r²SCAN+rVV10 gives Na4AgAt5 [R-3m, rhombohedral] a computed minimum direct band gap of 2.20 eV, a computed band gap with SOC of 1.47 eV and a computed direct gap Eg,dir with spin-orbit coupling included of 1.47 eV.
DFT-HSE06 predicts that Rb3NaZn2H8 [P-3m1] has a computed minimum direct band gap of 5.02 eV and a computed band gap with SOC of 4.96 eV.
DFT-HSE06 predicts that SrPb4S5 [Immm, orthorhombic] has a computed minimum direct band gap of 1.45 eV, a computed band gap with SOC of 0.86 eV and a computed direct gap Eg,dir with spin-orbit coupling included of 0.86 eV.
DFT-HSE06 gives MnMoO4 [Cmcm] a computed minimum direct band gap of 3.82 eV.
In the lab, GaAl3N4 (alloy, P63mc) shows a band gap of 5.2 eV (film, doped, 295 K, photoluminescence). DFT-r2SCAN predicts that GaAl3N4 [Pm] has a computed minimum direct band gap of 4.15 eV.
When Ga4As3P (alloy, F-43m) is measured, the band gap is 1.72 eV (film, photoluminescence). DFT-HSE06 predicts that Ga4As3P [P-43m, cubic] has a computed minimum direct band gap of 1.67 eV and a computed band gap with SOC of 1.58 eV.
DFT-HSE06 predicts that NiCoMnF6 [P42nm, tetragonal] has a computed minimum direct band gap of 4.86 eV.
DFT-HSE06 predicts that MnGeOTe [P21/m, monoclinic] has a computed minimum direct band gap of 1.82 eV and a computed band gap with SOC of 1.29 eV.
DFT-HSE06 gives Na2SrEuF8 [I-4m2, tetragonal] a computed minimum direct band gap of 0.71 eV.
When GaS (P63/mmc) is measured, the smallest direct gap is 2.79 eV (powder, diffuse reflectance). PBE0 gives 2H-GaS (r2SCAN+rVV10 optimized structure) a computed minimum direct band gap of 3.43 eV.
DFT-r2SCAN predicts that CuNbO4 [P2/c, monoclinic] has a computed minimum direct band gap of 0.94 eV.
HSE06+D3 gives SOF2 [P21/c, monoclinic] a computed minimum direct band gap of 7.35 eV, a theoretical density of 2.10 g/cc and an energy relative to competing phases of -27 meV atom⁻¹.
DFT-HSE06 gives Ba2NiH4 [C2/c] a computed minimum direct band gap of 1.39 eV and a computed band gap with SOC of 1.30 eV.
DFT-HSE06 gives Rb2PbU3S8 [R3m, rhombohedral] a computed minimum direct band gap of 2.18 eV.
DFT-HSE06 gives TlPaO3 [Fd-3m, cubic] a computed minimum direct band gap of 2.25 eV.
DFT-HSE06 predicts that Ni(SO4)2 [R3, rhombohedral] has a computed minimum direct band gap of 1.54 eV.
r²SCAN+U+rVV10 gives AgMnSbO4F2 [P-1] a computed minimum direct band gap of 0.76 eV.
r²SCANh gives LuCu3O3 [Im-3, cubic] a computed minimum direct band gap of 2.14 eV, a computed band gap with SOC of 1.95 eV, a theoretical density of 7.79 g/cc and an energy relative to competing phases of 99 meV atom⁻¹.
DFT-HSE06 predicts that CsHSeO3 [P-1, triclinic] has a computed minimum direct band gap of 5.89 eV and a computed band gap with SOC of 5.73 eV.
DFT-HSE06 predicts that La2NiMnO6 [Fm-3m, cubic] has a computed minimum direct band gap of 3.39 eV.
DFT-HSE06 predicts that Li3ScP2 [P-3m1] has a computed minimum direct band gap of 1.64 eV and a computed band gap with SOC of 0.44 eV.
DFT-HSE06 gives Rb2CeNpN4 [P2/m, monoclinic] a computed minimum direct band gap of 2.18 eV.
DFT-HSE06 gives MgCd2O3 [Cmcm] a computed minimum direct band gap of 2.54 eV.
DFT-HSE06 gives P2Se7 [P-1, triclinic] a computed minimum direct band gap of 1.85 eV and a computed band gap with SOC of 1.69 eV.